Experimental results

Measurements on Ag3CuS2 (jalpaite, I41/amd, Z = 8, 298 K) yield a unit-cell volume of 884 Å³. By experiment, one obtains for Eu2Si5Pt3 (Ibam, 40 atoms per cell, 293 K, diffraction) a unit-cell volume of 700.6 Å³. By experiment, one obtains for Zn(OH)2 (brucite type, P-3m1, Z = 1) a unit-cell volume of 40.94 Å³. Measurements on La (fcc, Fm-3m, 4 atoms per cell, phase stable above 310 C) yield a unit-cell volume of 148.9 Å³. By experiment, one obtains for TbGePt (Pnma, Z = 4, diffraction) a unit-cell volume of 227.7 Å³. Measurements on CdI2 (P63mc, 24 atoms per cell, diffraction) yield a unit-cell volume of 851.3 Å³. Measurements on HgGa2S4 (defect chalcopyrite, I-4, Z = 2, 298 K) yield a unit-cell volume of 310.2 Å³. Measurements on Fe2SiO4 (Pnma, 28 atoms per cell, diffraction) yield a unit-cell volume of 307.4 Å³. By experiment, one obtains for TbMnSi (Pnma, Z = 4, diffraction) a unit-cell volume of 227.8 Å³. By experiment, one obtains for EuTe2 (CuAl2-type tetragonal, I4/mcm, Z = 4, single crystal, 150 K, single-crystal XRD) a unit-cell volume of 397.5 Å³. By experiment, one obtains for C6H3ONCl4 (P-1, 30 atoms per cell, 100 K, diffraction) a unit-cell volume of 456.7 Å³. Measurements on ZrSiO4 (zircon, I41/amd, Z = 4, natural, slightly radiation-damaged, R200 size fraction, X-ray powder diffraction) yield a unit-cell volume of 262.3 Å³. By experiment, one obtains for KMgF3 (cubic perovskite, Pm-3m, 5 atoms per cell) a unit-cell volume of 63.51 Å³. Measurements on CeB2C2 (tetragonal, P4/mbm, 10 atoms per cell, 300 K, neutron powder diffraction) yield a unit-cell volume of 112.5 Å³. Measurements on C5H4O2 (P-1, 44 atoms per cell, 298 K, diffraction) yield a unit-cell volume of 405 Å³. By experiment, one obtains for SnP2O7 (Pa-3, Z = 4, diffraction) a unit-cell volume of 561.5 Å³. By experiment, one obtains for VO2 (rutile, P42/mnm, Z = 2, high-temperature form) a unit-cell volume of 59.36 Å³. Measurements on Ca3Al2H12O12 (Ia-3d, Z = 8, 300 K, diffraction) yield a unit-cell volume of 1986 Å³. Measurements on Nd4Ni3O10 (P21/c, Z = 2, diffraction) yield a unit-cell volume of 401.6 Å³. Measurements on La10Ga5Cl4 (I4/mcm, 76 atoms per cell, diffraction) yield a unit-cell volume of 2075 Å³. Measurements on Sr (fcc, Fm-3m, 4 atoms per cell) yield a unit-cell volume of 224.2 Å³. Measurements on TaNO (P21/c, Z = 4, diffraction) yield a unit-cell volume of 129.1 Å³. By experiment, one obtains for CsPbBr3 (Pnma, 20 atoms per cell, diffraction) a unit-cell volume of 796.7 Å³. By experiment, one obtains for LuSeClO3 (Pnma, Z = 4) a unit-cell volume of 421 Å³.